With SCC-DFTB+LJ (tight binding), we obtain for a freestanding sheet of carbon (two stacked monolayers, same orientation, carbon over hollow sites) (remark: doubtful: it includes the strain energy of another functional's geometry) a bilayer E_bind per unit area of 0.465 J/m^2.
Calculations on LiSr3AsO6 (space group R-3c) with r2SCAN meta-GGA yield a hole effective mass (harmonic mean over directions) of 2.031 m_0.
Calculations on shandite-type Ni3Sn2S2 (space group R-3m) (+2.4% uniaxial strain along [0001]) with LDA+SOC yield a near-Fermi-level density of states (DOS, window half-width ≈ 0.2 eV) of 0.546 states/eV per atom.
Calculations on wurtzite cadmium sulfide (space group P63mc) with DFT (PBEsol) yield a frequency of the lowest Γ-point optical mode (negative values denote imaginary frequencies) of 44.10 cm^-1, an average lattice thermal conductivity at 300 K of 13.77 W/m-K, a lattice contribution to the thermal conductivity normal to the c axis at 300 K of 13.57 W/m-K, a phonon thermal conductivity along the c-axis at 300 K of 14.17 W/m-K and a κl,avg (300 K, no isotope scattering) of 14.50 W/m-K. Experimentally, it has a thermal conductivity of 0.2 W/(cm K) (300 K), a thermal conductivity of 14 W/(m K) (greenockite, in the basal plane) and a thermal conductivity of 16 W/(m K) (greenockite, along c).
Calculations on a sheet of InTe (space group P-6m2) (3 layers) with PBE+D3(BJ) yield an average nearest-neighbor distance ⟨dNN⟩ of 2.815 Å, a thickness t measured between outermost atomic centres of 22.97 Å and an average spacing between adjacent layers of 8.690 Å.
Calculations on rock-salt MgSe (space group Fm-3m) with DFT (PBEsol) yield a bulk elastic modulus of 65 GPa. As measured, it has a bulk modulus of 62.8 GPa (powder, energy-dispersive X-ray diffraction under pressure).
Calculations on rock-salt lanthanum monosulfide (space group Fm-3m) with r2SCAN meta-GGA yield an electrical resistivity at 300 K of 17.2 uOhm cm. When it is measured, the resistivity is 30 μΩ cm (NaCl type).
Calculations on Ga2InLuO6 (space group P-3m1) (cell parameters taken from ScInGa2O6) with HSE06 hybrid DFT yield a theoretical Eg of 3.88 eV.
With PET-OMAD-S (machine-learned potential), we obtain for chalcopyrite copper gallium diselenide (space group I-42d) (under biaxial strain of +1.6% in the (001) plane) a frequency of the lowest Γ-point optical mode (negative values denote imaginary frequencies) of 59.86 cm^-1.
With PET-MAD-S 1.6 (machine-learned potential), we obtain for CaRbSb (space group P4/nmm) a cell volume per atom of 40.8 Å³ per atom.
Calculations on PdAuSiSb (space group P3m1) with PET-OMAD-S (machine-learned potential) yield a frequency of the lowest Γ-point optical mode (negative values denote imaginary frequencies) of 51.29 cm^-1.
With r2SCAN meta-GGA, we obtain for La2NaSi2Te2 (space group R-3m) a net magnetic moment μ of 0.00 μB/atom.